Calculated properties

| Compound | Space group | System | Theory | Result | experiment |
|---|---|---|---|---|---|
| LaScTa2O8 | C2 | -2% biaxial strain in the (100) plane | evGW0@PBEsol | computed Eg^dir 6.040 eV | - |
| ZrMnO₄ | P2₁/c, No. 14 | with the lattice vectors of TiMnO₄ | HSE | computed Eg^dir 2.739 eV; maximum spin magnetic moment on a single atom 2.810 μB | - |
| BaHgAsF | P4/nmm, No. 129 | - | HSE | computed Eg^dir 0.266 eV | - |
| ordered Ga₀.₂₅Al₀.₇₅P₀.₇₅Sb₀.₂₅ | Pmm2, No. 25 | - | evGW0@r²SCAN | computed Eg^dir 1.736 eV | - |
| WSSe | Pm, No. 6 | nanosheet, layer count 1 | HISS | computed Eg^dir 2.213 eV; orientationally averaged effective hole mass (harmonic average) 0.354 m_e | WSSe (alloy, P63/mmc): optical gap 1.77 eV (1 layer, micro-photoluminescence peak) |
| KBaAs | P6₃/mmc, No. 194 | - | r²SCAN | computed Eg^dir 1.073 eV | - |
| ordered In₀.₅Ga₀.₅SeI | Cm, No. 8 | +0.75% isotropic strain within the (010) plane | HISS | computed Eg^dir 2.445 eV | - |
| Ca4Cd2SbAsBi2 | Cm | - | GW (G₀W₀@r²SCAN) | computed Eg^dir 0.984 eV | - |
| ordered In₀.₁₂₅Ga₀.₁₂₅Al₀.₇₅N | P3m1, No. 156 | - | HSE | computed Eg^dir 2.318 eV | - |
| ordered Ga₀.₈₇₅Al₀.₁₂₅S | P3m1, No. 156 | +1% strain applied along the [112̄0] axis | DD-RSH-CAM | computed Eg^dir 3.168 eV | - |
| ordered SnSe₀.₅S₁.₅ | R3̄m, No. 166 | +2.4% biaxial strain parallel to (0001), zero out-of-plane strain | HSE | computed Eg^dir 1.577 eV | - |
| Pb₂SnS₂Te | P3̄m1, No. 164 | - | HSE | computed Eg^dir 0.574 eV | - |
| MgZn5Te6 | P3m1 | - | r²SCAN | computed Eg^dir 1.835 eV | - |
| BaPbTe₂ | R3̄m, No. 166 | - | evGW0@r²SCAN | computed Eg^dir 2.394 eV | - |
| ScZrTaO₆ | P4₂nm, No. 102 | at 10 GPa | DD-RSH-CAM | computed Eg^dir 6.113 eV | - |
| Bi₄Se₃O₄ | Amm2, No. 38 | -3.6% biaxial strain parallel to (010), zero out-of-plane strain | DD-RSH-CAM | computed Eg^dir 1.843 eV | - |
| K₂SnH₅F | I4mm, No. 107 | - | HSE | computed Eg^dir 2.994 eV; median optical excitation energy 8.493 eV | - |
| RhBiSe | P2₁3, No. 198 | at 3 GPa | optB88-vdW | computed Eg^dir 0.683 eV | - |
| RbTlPdF3Br | Pm | +2% biaxial strain in the (001) plane, other dimensions held | HSE | computed Eg^dir 3.018 eV | - |
| cubic strontium chloride | - | -2.4% strain applied along the [110] axis | HISS+SOC | computed Eg^dir 7.430 eV | unstrained SrCl2 (Fm-3m): band gap 7.5 eV |
| ordered Al₀.₇₅In₀.₂₅As | P4̄3m, No. 215 | at 3 GPa | HSE | computed Eg^dir 2.175 eV | - |
| Zn₂HgAsI₃ | Pm, No. 6 | +0.8% isotropic strain within the (010) plane | r²SCAN | computed Eg^dir 1.191 eV | - |
| C₂₂H₈NiO₆S₁₂ | P2₁/c, No. 14 | at 1.5 GPa | HSE06+D3(BJ) | computed Eg^dir 0.852 eV | - |
| C₆H₆IP | P2₁/m, No. 11 | - | HISS | computed Eg^dir 4.089 eV; orientationally averaged effective hole mass (harmonic average) 2.819 m_e | - |
| MgHg2Te3 | Cmc21 | - | GW (G₀W₀@PBEsol) | computed Eg^dir 0.836 eV | - |
| ordered Cd₀.₃₇₅Zn₀.₆₂₅S₀.₅Se₀.₅ | P3m1, No. 156 | at 4 GPa | HSE | computed Eg^dir 1.872 eV; orientationally averaged effective hole mass (harmonic average) 0.443 m_e | - |
| Cd₂SnO₄ (cadmium stannate) | Pbam, No. 55 | +1.2% isotropic strain within the (100) plane | evGW@r²SCAN | computed Eg^dir 1.933 eV | - |
| SnGeSeTe | R3m | (010) surface, 6.3 Å film | HSE | computed Eg^dir 0.872 eV | - |
| MnSTe | F4̄3m, No. 216 | with the lattice vectors of ReSTe | HISS | computed Eg^dir 0.585 eV | - |
| MgSiO₃ (magnesium metasilicate) | R32, No. 155 | at 2 GPa | GW (G₀W₀@r²SCAN) | computed Eg^dir 8.649 eV | MgSiO3 (enstatite, Pbca) at ambient pressure: band gap 8.8 eV (300 K, normal-incidence specular reflectance) |